crystal	space group	case	theory	remark	result	experimental value
Ca2PN3	Cmce	-	r²SCAN	-	highest mode slope 7.3 cm-1/GPa; highest mode Gruneisen parameter 0.86; least Gruneisen parameter of modes from 50 cm-1 -0.5; bulk modulus 129 GPa	-
MnCaBa2O6	C2/c	-	r2SCAN+U	-	bulk modulus 113 GPa	-
Cu2SnCl6	R-3	sheet, 1 layer	PET-OMat-S+D3(BJ) (machine-learned potential)	-	cleavage energy 0.3 J/m2	-
In6Rh5Ni	P2/m	-	r²SCAN	-	mean Bader charge (Ni) -0.26 e; mean Bader charge (Rh) -0.71 e; mean Bader charge (In) 0.63 e	-
zinc-blende Ge0.5Si0.5	-	ruthenium substitutional on silicon	r2SCAN with HSE06 band edges	further charges may be stable	transition level above valence band (0/-1) 0.96 eV; transition level below conduction band (0/-1) 0.13 eV	-
Sr2ScGaO5	Ima2	neutral Sc vacancy, Sc-rich	r²SCAN	-	defect formation energy 12.9 eV	-
orthorhombic Ru5Si3(110)/rhombohedral Bi2Se3(0001) stack	-	-	r2SCAN+rVV10	this method failed a lab check: work of separation	work of separation 1.60 J/m²	-
PbMgEu	Pnma	(001) facet, Eu termination above Pb	r²SCAN	-	surface energy 0.7 J/m2	-
Ti2N2S	P-3m1	-	GGA-PBEsol	-	density of states within about 0.2 eV of the Fermi level 0.058 states/eV per atom; shear modulus (Hill average) 85.83 GPa; Young's modulus (Hill average) 222.6 GPa; elastic constant C11 295.4 GPa; elastic constant C12 154.7 GPa; elastic constant C13 113.1 GPa	-
GaCuZrSc	F-43m	-	r²SCAN	-	nearest neighbours (Sc–Cu) 2.86 Å; nearest neighbours (Sc–Ga) 2.86 Å; nearest neighbours (Zr–Cu) 2.86 Å	-
FeTeS	Pmn2_1	absolute temperature 300 K	r²SCAN	-	lattice thermal conductivity 15 W/(m K); isotopically pure lattice thermal conductivity 16 W/(m K); lattice thermal conductivity in 100 nm grains 8.3 W/(m K); lattice thermal diffusivity 6.9 mm²/s; isochoric heat capacity 2.14 MJ/(m³ K); heat capacity weighted anharmonic linewidth percent of frequency 0.41	-
C13H12ClN3O4	C2/c	-	r2SCAN + SOC	-	valence spin splitting 0.00 meV; valence spin splitting coefficient α 0.00 eV Å; conduction spin splitting 0.00 meV; conduction spin splitting coefficient α 0.00 eV Å	-
rutile CrO2	P4_2/mnm	-	r²SCAN	-	relative energy of the fluorite form 263 meV per atom	-
CuCsS4	P2_12_12_1	phosphorus substitutional on sulfur, site 4a: 0.15 0.36 0.85	r2SCAN+rVV10 with HSE06 band edges	-	emission width at 300 K (hole capture at charge -1) 0.31 eV	-
Bi2AlKCs2	Ibam	-	r2SCAN+rVV10 shifted to the HSE06 gap	-	refractive index at 589 nm (along a) 3.49; refractive index at 589 nm (along b) 3.14; refractive index at 589 nm (along c) 3.63	-
IrMoVTi	F-43m	-	r²SCAN	-	energy of formation -0.6 eV/atom	-
Ti3Y in contact with a-ZrO2	-	-	r²SCAN	a learned potential made the glass; this method failed a lab check: effective work function on HfO₂	effective work function 3.59 eV	-
RuFePuU	F-43m	-	r²SCAN	-	electrons per atom (filled shells, Pu 5f) 5.4; band centre from the Fermi level (filled shells, Pu 5f) -1.12 eV; electrons per atom (filled shells, Fe 3d) 6.5; band centre from the Fermi level (filled shells, Fe 3d) -2.83 eV; electrons per atom (filled shells, Ru 4d) 7.1; band centre from the Fermi level (filled shells, Ru 4d) -2.60 eV	-
TlH3S2	P-1	-	r2SCAN+rVV10	-	shear modulus 4.9 GPa; Young's modulus 12.7 GPa; Poisson ratio 0.30; density 4.14 g/cm³; hydrostatic bulk modulus 9.9 GPa; universal anisotropy index 2.0	-
RhIr3	Pm-3m	(111) facet, 17.6 Å thick	HSE	-	calculated band gap 0.0 eV	-
NbNaSe2	P6_3/mmc	absolute temperature 600 K	r²SCAN	-	median speed (heat carriers along the best direction) 2.0 km/s; median lifetime (heat carriers along the best direction) 6.2 ps	-
diamond cubic Si	Fd-3m	Ge on Si's site next to interstitial Si	r²SCAN	-	binding energy (positive if they attract) (Ge_Si(0) + Si_i(+2) → Ge_Si–Si_i(+2)) 0.01 eV; binding energy (positive if they attract) (Ge_Si(0) + Si_i(0) → Ge_Si–Si_i(0)) 0.01 eV; binding energy (positive if they attract) (Ge_Si(0) + Si_i(-1) → Ge_Si–Si_i(-1)) 0.03 eV	-
Cu2La2Sr	P4/mbm	-	r²SCAN	-	nearest neighbours (Cu–Cu) 2.76 Å; nearest neighbours (La–Cu) 3.04 Å; nearest neighbours (Sr–Cu) 3.39 Å	-
Gd3BiO7	P-1	at 300 K	r²SCAN	-	frequency below which heat is carried (50%) 43 cm-1; frequency below which heat is carried (90%) 143 cm-1	-
Ba6Sb2AsTe	P21/c	-	r2SCAN+rVV10	-	net spin moment (with spin-orbit coupling) 0.96 μB per formula unit	-
Sr3W2O9	C2/c	F on O's site, site 8f at 0.12 0.48 0.91	r2SCAN with HSE06 band edges	further charges may be stable	emission width at 300 K (hole capture at charge 0) 0.70 eV	-
HgCu4Ce	F-43m	-	r²SCAN	-	energy above hull 14 meV/atom; cohesive energy 3.51 eV/atom; density 10.5 g/cm³; formation energy with spin-orbit coupling -0.200 eV/atom	-
a-Ge33.33O66.67	-	yttrium substitutional on germanium, averaged over sites	HSE	this method missed its lab check; a learned potential made the glass	vertical level above valence band (charge 0 to -1) 4.12 eV; vertical level below conduction band (charge 0 to -1) 1.10 eV; vertical level above valence band (charge -1 to 0) 0.73 eV; vertical level below conduction band (charge -1 to 0) 4.52 eV	-
pyrochlore Ti2Y2O7	Fd-3m	holes	HSE06 + SOC	-	Seebeck coefficient at 900 K (doping 1e+18 per cm³) 808 μV/K; Seebeck coefficient at 900 K (doping 1e+19 per cm³) 609 μV/K; Seebeck coefficient at 900 K (doping 1e+20 per cm³) 411 μV/K; Seebeck coefficient at 900 K (doping 1e+21 per cm³) 212 μV/K	-
meridianiite (MgSO4·11H2O)	-	-	r2SCAN+rVV10	-	volume 9 Å³/atom	volume 8.99 Å³/atom (4 K, diffraction)
Ti4Mn3Al	P4/mmm	-	r²SCAN	-	permittivity at 633 nm (ε1) 9.6; permittivity at 633 nm (ε2) 26	-
trigonal HfTe2(0001) on a yellow TlI(010) substrate	-	-	r2SCAN+rVV10 with HSE06 band edges	this method failed a lab check: a barrier's change between two metals on one substrate	hole barrier 0.49 eV	-